DFT results

Compound	Symmetry	Case	Method	Remark	Result	experiment
Ni2MnSe6	C2/m	-	r²SCAN+rVV10	-	V/N 20 Å³/atom	-
In2AuSe4	I-4, tetragonal	-	r²SCAN+rVV10	-	mean Bader charge on gold atoms 0.04 e; mean Bader charge on indium atoms 1.09 e; mean Bader charge on selenium atoms -0.56 e	-
TmPdZn	Pnma	-	r²SCAN	-	ρ × λ (worst axis) 31.2 ×10⁻¹⁶ Ω m²	-
PtPbH2F8	C2/m, monoclinic	-	r²SCAN+rVV10 shifted to the HSE06 gap	-	index of refraction for b-polarized light (589 nm) 1.64; real part of the refractive index for E ∥ a at 589 nm 1.66; n(589 nm, E ⊥ ab) 1.76	-
amorphous Si0.761N0.239:H (8 at.% H, 2.144 g/cm3)	-	-	r²SCAN+rVV10	a learned potential made the glass; this method failed its lab check; its conductivities tend to be low	thermal conductivity (Allen-Feldman, 100 K) 0.358 W/m-K; thermal conductivity (Allen-Feldman, 150 K) 0.487 W/m-K; thermal conductivity (Allen-Feldman, 200 K) 0.564 W/m-K; thermal conductivity (Allen-Feldman, 250 K) 0.611 W/m-K; thermal conductivity (Allen-Feldman, 400 K) 0.676 W/m-K; thermal conductivity (Allen-Feldman, 500 K) 0.694 W/m-K	-
Tc2Rb5O6	C2/c, monoclinic	-	r²SCAN	-	average Bader volume per Rb atom 26.7 Å³; average Bader volume per Tc atom 15.5 Å³; average Bader volume per O atom 18.3 Å³	-
Lu2SiGeO7	Cm	-	HSE06	doubtful: it includes the strain energy of another functional's geometry	Lu2Si2O7–Lu2Ge2O7 mixing energy (C2/m endmembers as reference) 5.523 meV atom⁻¹	-
CoNb2	P-3m1, trigonal	-1% equibiaxial strain in (0001)	PBEsol	-	V/N 15 Å³/atom	-
Mn2CeLaSb2O2	P4mm, tetragonal	-	r²SCAN	-	saturation magnetisation μ_0M_s 0.068 T	-
TaSr2N3	C2/c, monoclinic	C(N) center, 4e (0, 0.58, 0.25), under optimal growth conditions for forming this defect	r²SCAN with HSE06 band edges	further charges may be stable	formation energy for EF in the middle of the band gap 0.94 eV	-
Rb2SnCl6	Fm-3m	electrons	HSE06 with spin–orbit coupling	-	largest ratio of power factor to scattering time at 300 K 2.8 ×10¹⁰ W/(m K² s); largest ratio of power factor to scattering time at 600 K 7.5 ×10¹⁰ W/(m K² s); largest ratio of power factor to scattering time at 900 K 13 ×10¹⁰ W/(m K² s)	-
CuLa2SbS5	Ima2, orthorhombic	-	r²SCAN shifted to the HSE06 gap	-	calculated energy difference ΔE (absorption onset minus band gap) 0.12 eV; threshold energy for direct absorption of 10 per micrometer 2.76 eV; α_direct at λ = 589 nm 0.00 per μm; photovoltaic efficiency limit of a 0.5 μm film from direct optical transitions 11.5 %	-
PbIn2UBr8	P-1	-	r²SCAN+U shifted to the HSE06 gap	-	calculated energy difference ΔE (absorption onset minus band gap) 0.08 eV; threshold energy for direct absorption of 10 per micrometer 4.27 eV; α_direct at λ = 589 nm 0.00 per μm; photovoltaic efficiency limit of a 0.5 μm film from direct optical transitions 15.9 %	-
LaYIn6	P4/mmm	-	r²SCAN	metallic, and in good metals electrons carry most of the heat	PBEsol Wiedemann-Franz electronic thermal conductivity κel at 300 K 47 W/m-K; ratio of bulk to shear moduli (K/G) 1.97; compressional wave velocity 3.62 km s⁻¹; transverse speed of sound 1.99 km s⁻¹; mean sound velocity vm 2.22 km s⁻¹; θ_Debye 224 K; amorphous limit of the lattice thermal conductivity 0.48 W/m-K	-
IrY3	Cmcm, orthorhombic	-	vdW-DF-C09	doubtful: the average over energy may be far from the value at the Fermi level itself, and can even change the other way	mean density of states in a window of roughly ±0.2 eV centred on EF 1.196 states/eV per atom	-
C8H5BrO4	P-1, triclinic	-	r²SCAN+rVV10	-	mean Bader charge on carbon atoms 0.41 e; mean Bader charge on hydrogen atoms 0.33 e; mean Bader charge on oxygen atoms -1.24 e; mean Bader charge on bromine atoms 0.02 e	-
T′-CuNd2O4	-	-	PBEsol	without LO-TO splitting	highest optical phonon frequency at Γ 513 cm-1	highest zone-centre phonon 511 cm⁻¹ (tetragonal T' structure, single crystal, infrared reflectivity)
Zn2CdCaS4	Amm2, orthorhombic	uniaxial strain ε = +0.75% along [100]	PBEsol	-	lowest zone-center optical phonon frequency (negative if imaginary) 46.14 cm-1; mean high-frequency relative permittivity 5.671; direction-averaged n(0) 2.381	-
YGa2(10-11)/Cd(0001) stack	-	-	r²SCAN+rVV10	-	interface separation energy 1.31 J/m^2; minimum distance across the interface d_min 2.67 Å; contact potential difference 0.300 eV	-
Bi2Be3P4	P2_1/m, monoclinic	-	r²SCAN+rVV10	-	ΔHf -0.2 eV/atom	-
Co5CuLi4O12	C2/m, monoclinic	-	r²SCAN+U	-	E(VB) − E(VB−1) in the spin channel of the valence-band maximum 0.00 eV	-
amorphous Al-Si-Ta-O (cation ratio Al:Si:Ta = 66:24:10)	-	-	a learned potential	-	ρ 3.331 g cm⁻³; atom density 77.712 atoms/nm³; average cation coordination number 4.412	-
PbSn3Si2	Imm2, orthorhombic	same cell size and shape as Sn3GeSi2	r²SCAN	-	lowest zone-center optical phonon frequency (negative if imaginary) 18.54 cm-1	-
Li3FrS2	C2/m, monoclinic	-	r²SCAN	-	average Bader volume per Fr atom 42.4 Å³; average Bader volume per Li atom 3.7 Å³; average Bader volume per S atom 40.9 Å³	-
AgY3S	Pnma, orthorhombic	-	r²SCAN+rVV10	-	Fermi-level DOS projected onto Y 4d orbitals (per eV per Y atom) 0.77; Fermi-level DOS projected onto Ag 4d orbitals (per eV per Ag atom) 0.048; Fermi-level DOS projected onto S 3p orbitals (per eV per S atom) 0.047	-
AlAgBrCl3	P1, triclinic	-	r²SCAN+rVV10	-	EFG Vzz (Ag) -2.18 ×10²¹ V/m²; quadrupole asymmetry parameter for silver 0.35; EFG Vzz (Al) 0.47 ×10²¹ V/m²; quadrupole asymmetry parameter for aluminum 0.71; magnitude of CQ(Al) 1.65 MHz; highest Al NQR frequency 0.459 MHz	-
Am4LaN5	I4/m, tetragonal	-	r²SCAN	-	net spin moment 2.4 μ_B/atom	-
C4H6N2O4	P-1, triclinic	at 2 GPa	PBE0	-	calculated smallest valence-to-conduction band gap at the same k-point 5.502 eV	-
Ti4LaS8	R-3m, rhombohedral	-	r²SCAN	-	V/N 22 Å³/atom	-
monoclinic HfO2	P21/c	F on O's site next to N on O's site	HSE06	F_O–N_O(+6) may not be converged	net spin magnetic moment ms at defect charge +6 0 μB	-
In2AgLa8	Immm, orthorhombic	-	r²SCAN	-	color coordinate L* 83; color coordinate a* 0.00; CIE b* 2; C* (CIELAB color) 2	-
HfCa2O4	Pbca, orthorhombic	evaluated at temperature T = 300 K	r²SCAN	-	a-axis κph within one 100 nm crystallite 4.0 W/m-K; intragrain lattice thermal conductivity along b for a grain size of 100 nm 3.8 W/m-K; intragranular κ_lat along the c axis (grain size 100 nm) 3.2 W/m-K	-